DFT results

| Crystal | Space group | System | Functional | Remark | Result | experiment |
|---|---|---|---|---|---|---|
| ordered Ga0.5Al0.5P | P-4m2 | - | DFT (LDA) | - | hole eff. mass (directional harmonic avg.) 0.284 m_0 | - |
| K2Te | Fm-3m | +2% biaxial strain in the (001) plane, other dimensions held | PBE+D3 | doubtful | hole eff. mass (directional harmonic avg.) 2.458 m_0 | - |
| Al2AsSb | P-4m2 | - | rSCAN | - | hole eff. mass (directional harmonic avg.) 0.218 m_0 | - |
| zinc-blende ZnS | F-43m | uniaxially strained by +2% along [110], zero transverse strain | DFT-r2SCAN | - | hole eff. mass (directional harmonic avg.) 0.401 m_0; E_strained − E_unstrained 3.000 meV/atom; uniaxial tensile stress (negative in compression) 2.609 GPa | unstrained ZnS (zincblende, F-43m): hole mass 0.59 m_e (300 K) |
| rock-salt CaSe | - | - | DFT-r2SCAN | - | hole eff. mass (directional harmonic avg.) 0.429 m_0; Voigt–Reuss–Hill shear modulus 36.12 GPa; Hill Young's modulus E_H 88.03 GPa; elastic constant C11 116.8 GPa; elastic constant C12 19.79 GPa; elastic constant C44 29.61 GPa | - |
| Si2N2O | Cmc21 | under 4 GPa pressure | PBE+D3(BJ) | doubtful | hole eff. mass (directional harmonic avg.) 2.975 m_0 | - |
| 3C-SiC | - | ε_[110] = +0.8%, uniaxial | WC | - | hole eff. mass (directional harmonic avg.) 0.491 m_0 | unstrained SiC (3C, F-43m): hole mass 0.45 m_e |
| InGaAlP3 | Imm2 | - | DFT-PBE | - | hole eff. mass (directional harmonic avg.) 0.226 m_0 | - |
| MgCr2O4 | I41/amd | +3% biaxial strain in the (001) plane, other dimensions held | DFT-PBEsol | - | hole eff. mass (directional harmonic avg.) 2.320 m_0; largest local spin magnetic moment μ_spin 2.740 μ_B; E_strained − E_unstrained 22.36 meV/atom; mean in-plane stress σ_∥ (positive = tensile) 11.45 GPa | unstrained MgCr2O4 (I41/amd): ordered moment 2.08 μB (for Cr, neutron diffraction) |
| ZrSiO4 | P-421m | under 2.5 GPa pressure | r2SCAN+rVV10 | - | hole eff. mass (directional harmonic avg.) 2.164 m_0 | - |
| InBN2 | P-4m2 | - | AM05 | - | hole eff. mass (directional harmonic avg.) 0.315 m_0 | - |
| ZnO | - | (0001) plane strained biaxially by -1.5% | DFT-PBE | - | hole eff. mass (directional harmonic avg.) 0.439 m_0 | unstrained ZnO (wurtzite, P63mc): hole mass 0.59 m_e |
| MgSnSi2O7 | C2 | - | DFT-PBEsol | doubtful | hole eff. mass (directional harmonic avg.) 2.327 m_0 | - |
| GeTiO3 | P4mm | - | DFT-PBEsol | - | hole eff. mass (directional harmonic avg.) 0.611 m_0 | - |
| Pb2HfTiO6 | P4mm | +0.8% biaxial strain in the (001) plane | DFT-PBE | - | hole eff. mass (directional harmonic avg.) 0.565 m_0; E_strained − E_unstrained 0.798 meV/atom; mean in-plane stress σ_∥ (positive = tensile) 1.217 GPa | - |
| anatase TiO2 | I41/amd | at 7.5 GPa | GFN1-xTB (tight binding) | doubtful | hole eff. mass (directional harmonic avg.) 2.579 m_0 | TiO2 (anatase, I41/amd) at ambient pressure: hole mass 0.8 m_e (298 K) |
| SnGeSe2 | - | sheet, +3.6% biaxial strain in its plane | rev-vdW-DF2 | - | hole eff. mass (directional harmonic avg.) 0.462 m_0; E_strained − E_unstrained 15.28 meV/atom; mean in-plane stress (σ_xx + σ_yy)/2 (negative in compression) 2.710 N/m | - |
| CdSc4Te7 | P-3m1 | - | DFT-r2SCAN | - | hole eff. mass (directional harmonic avg.) 0.290 m_0 | - |
| InP | - | ε_[001] = -3%, uniaxial | rev-vdW-DF2 | doubtful: the gap is so narrow that the bands may be inverted | hole eff. mass (directional harmonic avg.) 0.058 m_0 | unstrained InP (F-43m): hole mass 0.6 m_e (300 K) |
| ordered W0.25Mo0.75S2 | P-6m2 | - | GFN1-xTB (tight binding) | doubtful: it relaxed to a cell whose proportions differ from the given one's by over 8% | hole eff. mass (directional harmonic avg.) 0.862 m_0; Voigt–Reuss–Hill shear modulus 27.13 GPa; Hill Young's modulus E_H 70.06 GPa; elastic constant C11 163.1 GPa; elastic constant C12 41.56 GPa | - |
| LaB2O4Cl | P-1 | - | DFT-PBEsol | - | hole eff. mass (directional harmonic avg.) 2.308 m_0 | - |
| InAl2As2Sb | I-4m2 | - | DFT-PBE | - | hole eff. mass (directional harmonic avg.) 0.114 m_0 | - |
| fluorite CeO2 | - | under 5 GPa pressure | DFT-r2SCAN | - | hole eff. mass (directional harmonic avg.) 1.357 m_0 | - |
| tetragonal CsAuCl3 perovskite | I4/mmm | - | revPBE+D3(BJ) | - | hole eff. mass (directional harmonic avg.) 0.242 m_0 | - |
| PbSrTi2O6 | P4mm | - | DFT-PBEsol | doubtful | hole eff. mass (directional harmonic avg.) 1.538 m_0 | - |
| BaSrZr2O6 | R3m | - | DFT (LDA) | - | hole eff. mass (directional harmonic avg.) 1.259 m_0 | - |
| GaB2N2P | I-4m2 | (001) plane strained biaxially by +3.6% | DFT-PBEsol | - | hole eff. mass (directional harmonic avg.) 0.357 m_0; Voigt–Reuss–Hill shear modulus 136.7 GPa; Hill Young's modulus E_H 326.2 GPa; elastic constant C11 374.3 GPa; elastic constant C12 25.38 GPa | - |
| GeSc4Te7 | P-3m1 | - | DFT-r2SCAN | - | hole eff. mass (directional harmonic avg.) 0.385 m_0 | - |
| HgZn2Te3 | P3m1 | - | GLLB-SC | - | hole eff. mass (directional harmonic avg.) 0.137 m_0 | - |
| YAl2GaN4 | I4/mmm | - | DFT-PBEsol | - | hole eff. mass (directional harmonic avg.) 0.431 m_0 | - |
| CdInAlO4 | R3m | +1.5% biaxial strain in the (0001) plane | LAK | doubtful | hole eff. mass (directional harmonic avg.) 3.970 m_0 | - |
| CaMg2Bi2 | P-3m1 | - | DFT-r2SCAN | - | hole eff. mass (directional harmonic avg.) 0.149 m_0 | hole mass 0.46 m_e (single crystal, density-of-states mass from room-temperature Seebeck and Hall data) |